Simulation summary

Task: estimate the PBEsol+SOC result for orthorhombic SrZnO$_{2}$ (#63).
Answer: computed VBM–CBM gap 2.0 eV
In the lab, SrZnO2 (Pnma) shows a band gap of 3.95 eV (nanostructure, optical absorption edge).

Task: estimate the r2SCAN result for hexagonal SrPd$_{5}$ (#191).
Answer: computed VBM–CBM gap 0.0 eV

Task: estimate the HSE06 result for K2In2AsP (P-1).
Answer: computed VBM–CBM gap 1.0 eV

Q: What does r²SCAN+D3(BJ) give for La2GaAl (R3m)?
A: The computed VBM–CBM gap is 0.0 eV.